HfZrO4 (Pc) by DFT-r2SCAN -> density 8.20 g/cm³, energy above competing phases 19 meV/atom, cohesive energy 7.66 eV/atom
Ta6WIr5 (Cmmm, No. 65) by SevenNet-0 (machine-learned potential) -> shear modulus (Hill average) 37.71 GPa, Young's modulus (Hill average) 108.0 GPa, highest zone-centre vibration of the computed cell 136.2 cm⁻¹, Poisson's ratio (Hill average) 0.432, longitudinal speed of sound in a polycrystal 4.085 km/s, transverse speed of sound in a polycrystal 1.415 km/s
thallium metaphosphate (TlPO3) (P2_1/c, No. 14) by DFT-HSE06 -> electronic permittivity 3.09, refractive index 1.76, birefringence 0.046, reflectance below the gap 0.076, electronic polarisability 8.04 Å³ per formula unit
Au2Zn2Bi (I4/mmm) by DFT-r2SCAN -> calculated band gap 0.0 eV
lithium hexahydridoplatinate(IV) (Li2PtH6) (Fm-3m, No. 225), (111) surface plane, 11.4 Å slab by DFT-HSE06 -> surface electron affinity 2.6 eV
Ba3Ti2VO9 (C2/m, No. 12) by r²SCAN+U -> elastic constant (C46) 14.5 GPa
lanthanum diarsenide (LaAs2) (P2_1/c, No. 14) by N12-SX -> calculated smallest direct gap 1.234 eV
C18H30CdN4O6S2 (001) (P-1, No. 2), H-terminated, with 2 H, OH, H and C2H2 beneath, from the bulk band edges by r²SCAN+rVV10 -> surface electron affinity 2.6 eV
NaAcPb2S4 (Cccm, No. 66) by DFT-HSE06 -> density 6.141 g/cm³, mean distance to the nearest neighbour 2.956 Å, lattice constant a 8.501 Å, lattice constant b 11.88 Å, lattice constant c 8.493 Å
MgAg5Ga6 (C2/m, No. 12) by DFT-r2SCAN -> interband ε2 (3 eV) 10, interband ε2 (5 eV) 3.8
WMo2STe3Se2 (Cm, No. 8), (001) in-plane biaxial strain of +3% by rVV10 (remark: without LO-TO splitting) -> top optical phonon 337 cm⁻¹
BiInGeO5 (C2/c) by DFT-r2SCAN (remark: has imaginary modes; without LO-TO splitting) -> top optical phonon 779 cm⁻¹
SrCaSi (001) (Pnma, No. 62) by DFT-r2SCAN -> surface energy 0.7 J/m²
MoNi4Pd (F-43m, No. 216) by DFT-r2SCAN -> states at the Fermi level per eV per atom of its element (Mo 4d) 1.02, states at the Fermi level per eV per atom of its element (Ni 3d) 0.79, states at the Fermi level per eV per atom of its element (Pd 4d) 0.20
barium indate (Ba2In2O5) (Ima2, No. 46), element: O, temperature: 1200, vacancies: 2 by PET-MAD corrected by r²SCAN+U, by classical dynamics -> log10 of O's tracer diffusion coefficient (or its upper limit) at 1200 K with 2% of its sites empty, in dynamics under a potential corrected by DFT -6.10 cm²/s, log ionic conductivity of O (or its upper limit) at 1200 K with 2% of its sites empty -0.50 log₁₀ of S/cm, activation energy of O's diffusion with 2% of its sites empty, in dynamics under a potential corrected by DFT 0.67 eV
BaZn2Sb2 (Pnma, No. 62), at a temperature of 300 K by r²SCAN+rVV10 -> median speed (heat carriers along the worst direction) 1.2 km/s, median lifetime (heat carriers along the worst direction) 11 ps
Ba2SrRhO6 (C2/m), (001) surface, ending in half a plane of Sr over O by DFT-r2SCAN -> outer atoms move out from slab middle (Sr) -0.12 Å
alpha-BaZr(PO4)2 by an estimate of Ce³⁺'s light (PBEsol ΔSCF and a learned potential's force constants, scaled to measurement) -> estimated energy of Ce³⁺'s 5d-4f emission 4.13 eV
ZrRhSi3 (Cmmm) by DFT-r2SCAN -> energy of formation -0.7 eV per atom
BiInS (C2/m, No. 12) by HSE06 with spin–orbit coupling -> undoped conductivity over relaxation time (300 K) 0.00083 ×10¹⁸ per Ω m s, undoped conductivity over relaxation time (600 K) 0.12 ×10¹⁸ per Ω m s, undoped conductivity over relaxation time (900 K) 0.77 ×10¹⁸ per Ω m s
Cu2ScGaO4 (P-3m1, No. 164) by DFT-r2SCAN -> mean phonon frequency (Cu) 159 cm-1, mean phonon frequency (Sc) 298 cm-1, mean phonon frequency (Ga) 213 cm-1, mean phonon frequency (O) 471 cm-1
K2Ni(CO3)2 (R-3m) by r²SCAN+U -> hole mass (in the ab plane) 1.4 m_e, hole mass (along c) 27 m_e
ordered Co4Sn0.5Ge0.5 (C2/m, No. 12) by PBEsol+SOC -> net moment 1.0 μB per atom
V4Mo3Sn (P4/mmm) by DFT-r2SCAN -> bulk modulus 212 GPa